Computed values

Within r²SCAN, ZrMg$_{12}$Sc$_3$ (space group P4/mmm) is found to have a CIELAB lightness L* of 79, a color coordinate a* of 2, a b* of 0.00 and a C* value in CIELAB color space of 2. TlFeS2 (space group C2/m) was studied in LDA (remark: not the ground state; doubtful), where its volume equals 20.0 Å³/atom. Experimentally, it has a volume of 23.69 Å³/atom (diffraction). Within r²SCAN+U, ScCrO4 (space group C2221) is found to have a VB effective density of states at 300 K of 3.3e+20 cm^-3, an energy offset ΔE to the next same-spin valence band of 0.05 eV and an energy separation between the spin-up and spin-down valence-band maxima of 2.11 eV. Within r²SCAN, perovskite RuCaO$_3$ (remark: metallic, and in good metals electrons carry most of the heat) is found to have a bulk modulus divided by modulus of rigidity of 2.34, a speed of sound (longitudinal) of 7.40 km s⁻¹, a transverse sound velocity of 3.86 km s⁻¹, an average sound speed v$_{avg}$ of 4.32 km s⁻¹, a Debye temperature of 573 K and a κ$_L$,min of 1.7 W/(m·K). Experiment gives RuCaO3 (Pnma) a Debye temperature of 370 K (calorimetric, from low-temperature T^3 term, 3 to 10 K). Within r²SCAN+rVV10 with HSE06 band edges, triclinic In$_4$Sn$_3$O$_{12}$(001) with an orthorhombic BaCu$_2$Se$_2$(001) overlayer is found to have a valence band lineup (film measured from the substrate) of 2.58 eV and a conduction band lineup (film measured from the substrate) of 1.49 eV. Within r²SCAN, high-temperature clinoenstatite (MgSiO$_3$) (space group C2/c) is found to have a conduction-band Fröhlich electron–phonon coupling constant of 1.89, an E$_b$ (electron polaron) of 167 meV, a polaronic electron mass of 0.64 m0, a hole Fröhlich coupling constant of 5.93 and an average longitudinal optical (LO) phonon energy of 86 meV. Ag substituting for Au in NiAu2 (space group I4/mmm) (1 in 18) was studied in r²SCAN, where its D(E) averaged from about 0.4 eV below to about 0.4 eV above E$_F$ equals 1.136 states/eV per atom. Within r²SCAN, Sc$_6$CSe$_3$S$_2$ (space group C2/m) is found to have a density of electronic states at ε$_F$ of 0.43 per eV per atom.